Reported measurements

SrLi2Ti6O14 (Cmce, 184 atoms per cell, diffraction) by measurement -> volume of the conventional unit cell 2117 Å³
Mn (α, cubic, I-43m, 58 atoms per cell, 293 K) by measurement -> volume of the conventional unit cell 708.3 Å³
HoS (NaCl type, Fm-3m, 8 atoms per cell) by measurement -> volume of the conventional unit cell 163.2 Å³
Rb2NaRhF6 (Fm-3m, Z = 4, diffraction) by measurement -> volume of the conventional unit cell 612.4 Å³
ZnRb(PO3)3 (rhombohedral, R3, hexagonal axes, 42 atoms per cell) by measurement -> volume of the conventional unit cell 647.7 Å³
Er4CdPt (F-43m, 96 atoms per cell, Guinier powder X-ray diffraction) by measurement -> volume of the conventional unit cell 2445 Å³
Ba3YRu2O9 (6H perovskite, P63/mmc, Z = 2) by measurement -> volume of the conventional unit cell 434.4 Å³
C2H6PO3 (P-1, Z = 4, 297 K, diffraction) by measurement -> volume of the conventional unit cell 455.4 Å³
Fe2O3 (corundum, R-3c, hexagonal axes, 30 atoms per cell) by measurement -> volume of the conventional unit cell 301.2 Å³
Mg2As2O7 (C2/m, Z = 2, diffraction) by measurement -> volume of the conventional unit cell 258.9 Å³
CuCrS2 (trigonal layered R3m, R3m, hexagonal axes, 12 atoms per cell, ceramic, 300 K, powder XRD) by measurement -> volume of the conventional unit cell 194.3 Å³
BaTiO3 (P4mm, Z = 1, diffraction) by measurement -> volume of the conventional unit cell 64.32 Å³
DyCrO3 (Pnma, Z = 4, diffraction) by measurement -> volume of the conventional unit cell 220.2 Å³
Er2S3O12 (Pbcn, Z = 4, diffraction) by measurement -> volume of the conventional unit cell 1102 Å³
FeS2 (C2 (pyrite type), Pa-3, Z = 4, diffraction) by measurement -> volume of the conventional unit cell 159.2 Å³
Fe2(SO4)3 (R-3, hexagonal axes, 102 atoms per cell, X-ray powder diffraction) by measurement -> volume of the conventional unit cell 1301 Å³